With PBEsol, quasi-harmonic to first order, we obtain for monoclinic Tm$_2$Cd$_6$Zn [No. 12] a mean linear thermal expansion at 300 K by PBEsol of 19.4 10⁻⁶/K, a mean Grüneisen parameter at 300 K by PBEsol of 2.13 and a thermal pressure coefficient at 300 K by PBEsol of 4.18 MPa/K.
With r²SCAN+D4, we obtain for hexagonal AsI$_3$ [No. 173] a calculated least direct gap of 2.29 eV.
With DFT-PBEsol, we obtain for Cu3Au-type PdCu$_3$ (in the AuCu$_3$ lattice) (remark: doubtful) a mean Fermi velocity of 6.205 10⁵ m/s.
Calculations on Cu2SeSO8 [Amm2] with PBE+U yield a mean electron mass of 0.83 electron masses.
With perturbation theory (r²SCAN), we obtain for tetragonal Be$_3$PdS$_4$ [No. 131] (temperature: 300, bands: hse06, carriers: holes, doping: 19) an electronic permittivity, as AMSET was given it of 6.6.
Calculations on monoclinic CuIr$_2$Te$_4$ [No. 10] with DFT-r2SCAN yield a density of 10.08 g/cm³, an energy above competing phases of 79 meV/atom, a cohesive energy of 4.11 eV/atom and a states at Fermi level of 0.24 per eV per atom.
Calculations on trigonal YGaN$_2$ [No. 156] (biaxially strained by -3% in the (0001) plane) with DFT-PBE yield a volume of 14.7 Å³ per atom.
Calculations on rock-salt MnO [Fm-3m] with DFT-r2SCAN yield a density-of-states mass of the electrons of 0.33 mₑ, an electron mass in the lightest direction of 0.33 mₑ, an electron mass in the heaviest direction of 0.33 mₑ, an electrons' distance to the next band at their edge of 1.75 eV, a density-of-states mass of the holes of 3.07 mₑ and a hole mass in the lightest direction of 1.43 mₑ.
With DFT-PBEsol, we obtain for the (100) surface of TiNiGe2 [Pmn21] (5.8 Å film) a work function of 4.52 eV.
Experimentally, LiZnP (F-43m) has a highest zone-centre phonon of 363 cm⁻¹ (Raman scattering). With rSCAN, we obtain for cubic LiZnP [No. 216] (remark: without LO-TO splitting) a top optical phonon of 379 cm⁻¹.
With DFT-PBEsol, we obtain for tetragonal BaNi$_2$P$_2$ [No. 139] a volume of 17.7 Å³ per atom.
Calculations on Rb4Au7Sn2 [R-3m] with DFT-r2SCAN yield a density of 8.22 g/cm³, an energy above competing phases of -24 meV/atom, a cohesive energy of 2.96 eV/atom and a states at Fermi level of 0.25 per eV per atom.
With an independent-particle absorption spectrum (r²SCAN, shifted to HSE06's gap), we obtain for hexagonal CaIn$_2$P$_2$ [No. 194] an electronic permittivity by independent particles of 10.04, a long-wave birefringence by independent particles of 0.184, a long-wave refractive index by independent particles of 3.17, a spread of the onset of absorption between polarisations of 0.94 eV and a calculated height of the onset of absorption above the band gap of 0.38 eV.
Calculations on orthorhombic MoPoTe [No. 62] with r²SCAN, of the electrons alone, at long wavelengths yield a refractive index of 3.943 and a birefringence of 1.592.
With DFT-PBEsol, we obtain for Pt2GeSi [P4/mmm] (on the lattice of Ru2GeSi) a resistivity at 300 K of 11.6 μΩ cm.
With DFT-r2SCAN, we obtain for Ba8Ti3SiS16 [Cm] a volume of 28.2 Å³ per atom.